Ta$_{8}$Si$_{3}$Ge (P422, tetragonal) | r²SCAN | mean atomic volume 16.2 Å3/atom
Al$_{3}$Cu$_{4}$Ru (P3m1, trigonal) | GGA-PBEsol | mean atomic volume 13.1 Å3/atom
Zn$_{3}$AuPtIrZr$_{3}$ (P$\bar{6}$, hexagonal) | r²SCAN | mean atomic volume 17.5 Å3/atom
In$_{8}$Ag$_{3}$Y$_{3}$ (Immm, orthorhombic) | r²SCAN | mean atomic volume 23.4 Å3/atom
Bi$_{2}$O$_{2}$S (bismuth oxysulfide) (P$\bar{3}$m1, trigonal), (0001) plane strained biaxially by -1% | PET-OMat-S (machine-learned potential) | mean atomic volume 18.7 Å3/atom
HfTlSe$_{2}$F (P2$_{1}$/m, monoclinic) | r2SCAN+rVV10 | mean atomic volume 24.4 Å3/atom
Ga$_{3}$MgCa$_{2}$ (Cm, monoclinic) | r²SCAN | mean atomic volume 22.6 Å3/atom
TiBa$_{4}$P$_{4}$ (P$\bar{4}$3n, cubic) | r2SCAN+rVV10 | mean atomic volume 31.7 Å3/atom; vs measured: volume = 31.70 Å³/atom (diffraction)
Sn$_{4}$CuNi (P4/mmm, tetragonal) | GGA-PBEsol | mean atomic volume 20.7 Å3/atom
GaNiRu$_{2}$ (P4/mmm, tetragonal) | GGA-PBEsol | mean atomic volume 12.6 Å3/atom
Y$_{6}$La$_{5}$Ca (C2/m, monoclinic) | r²SCAN | mean atomic volume 36.0 Å3/atom
ZrPdF$_{6}$ (P$\bar{3}$1c, trigonal) | r²SCAN | mean atomic volume 14.5 Å3/atom
AuLa$_{3}$ (P4/mmm, tetragonal) | r²SCAN | mean atomic volume 31.5 Å3/atom
BeNbTiZr$_{3}$B$_{9}$ (P3m1, trigonal) | r²SCAN | mean atomic volume 9.9 Å3/atom
In$_{3}$BAs$_{4}$ (Pmm2, orthorhombic) | PBEsol+D3(BJ) | mean atomic volume 23.1 Å3/atom
SnHgAgCuS$_{4}$ (I$\bar{4}$, tetragonal) | LDA | mean atomic volume 21.7 Å3/atom